First-principles data

Formula & Space group & Method & Mean linear expansion coefficient α at 300 K [ppm/°C] & Grüneisen coefficient at a temperature of 300 K & Constant-pressure heat capacity (Cp) at 300 K [J/(mol K)] & Entropy at 298.15 K [J/(mol K)] & experiment \\
\hline
half-Heusler ScNiBi & F$\bar{4}$3m, no. 216 & PET-OMAD-S (machine-learned potential) & 11.27 & 1.583 & 71.88 & 101.88 & - \\
NaCl-type RbBr & - & PBE & 43.62 & 1.637 & 52.64 & 111.60 & linear thermal expansion coefficient 38.9 10⁻⁶/K (NaCl type), Grüneisen parameter 1.43 (NaCl structure, 298 K, thermal expansion data), heat capacity 52.8 J/(mol K) (298.15 K, evaluated compilation), standard entropy 108.3 J/(mol K) (298.2 K, heat capacity integration) \\